{"compound": "ISSc", "space_group": "Pmmn", "system": "start: r²SCAN", "method": "GW (G₀W₀@r2SCAN)", "computed band gap [eV]": 3.46}
{"compound": "H2NaNbO4", "space_group": "Fdd2", "method": "DFT-PBEsol", "computed band gap [eV]": 2.92}
{"compound": "Na2O7Te2", "space_group": "Imma", "method": "r2SCAN+rVV10", "computed band gap [eV]": 1.65}
{"compound": "Mn4S3Se", "space_group": "P4/mmm", "method": "DFT-HSE06", "computed band gap [eV]": 2.60}
{"compound": "CsNa3Th2F12", "space_group": "R3", "method": "TASK", "computed band gap [eV]": 8.03}
{"compound": "TeO3", "space_group": "R-3c", "expt.": "band gap = 3.1 eV (reanalysis of a published diffuse reflectance spectrum)", "method": "r2SCAN+rVV10", "computed band gap [eV]": 2.03}
{"compound": "AuBrTe2", "space_group": "Cmcm", "method": "rev-vdW-DF2", "computed band gap [eV]": 0.00}
{"compound": "AgBaLaS3", "space_group": "Cmcm", "method": "DFT-HSE06", "computed band gap [eV]": 2.69}
{"compound": "Ba2Cl3F", "space_group": "Pn-3m", "method": "DFT-PBEsol", "computed band gap [eV]": 5.50}
{"compound": "AlGa4P5", "space_group": "Cm", "system": "+2% biaxial strain in the (001) plane", "method": "WC", "computed band gap [eV]": 1.29}
{"compound": "NbS8W3", "space_group": "P-6m2", "system": "+1% uniaxial strain along [0001]", "method": "DFT-PBEsol", "computed band gap [eV]": 0.00}
{"compound": "Ag4PbSI4", "space_group": "P3m1", "method": "DFT-HSE06", "computed band gap [eV]": 2.05}
{"compound": "RuSe2", "space_group": "Pa-3", "expt.": "band gap = 0.76 eV (single crystal, optical absorption)", "method": "DFT (LDA)", "computed band gap [eV]": 0.15}
{"compound": "elpasolite Cs2LiLaCl6", "space_group": "Fm-3m", "method": "DFT-HSE06", "computed band gap [eV]": 6.32}
{"compound": "fluorite-type CoSi2", "space_group": "Fm-3m", "system": "at 10 GPa", "method": "vdW-DF-cx", "computed band gap [eV]": 0.00}
{"compound": "CaMg3N4Si", "space_group": "I4_1/a", "method": "DFT-r2SCAN", "computed band gap [eV]": 3.09}
{"compound": "blue gold (AuIn2)", "expt.": "band gap = 0 eV (a metal, no gap)", "method": "RPBE+D3", "computed band gap [eV]": 0.00}
{"compound": "CsPb", "space_group": "Pm-3m", "method": "DFT-PBE", "computed band gap [eV]": 0.21}
{"compound": "rock-salt potassium fluoride", "system": "at 6 GPa", "expt.": "KF (NaCl structure, Fm-3m) at ambient pressure: band gap = 10.72 eV", "method": "GW (G₀W₀@PBE)", "computed band gap [eV]": 10.57}
{"compound": "cadmium telluride", "system": "+2.4% biaxial strain in the (001) plane", "expt.": "unstrained CdTe (sphalerite, F-43m): band gap = 1.5 eV (at Γ)", "method": "PW91", "computed band gap [eV]": 0.54}
{"compound": "metaarsenous acid", "space_group": "P2_1", "method": "DFT-HSE06", "computed band gap [eV]": 5.01}
{"compound": "FrLaO2", "space_group": "R3m", "method": "DFT-HSE06", "computed band gap [eV]": 4.17}
{"compound": "zinc-blende boron arsenide", "expt.": "band gap = 1.83 eV (zincblende, single crystal, UV-Vis transmission)", "method": "PBE0", "computed band gap [eV]": 2.55}
{"compound": "MgZn2O3", "space_group": "I-4m2", "system": "+2% biaxial strain in the (100) plane, other dimensions held", "expt.": "MgZn2O3 (alloy, P63mc): band gap = 3.99 eV (film, optical transmission)", "method": "DFT (LDA)", "computed band gap [eV]": 1.22}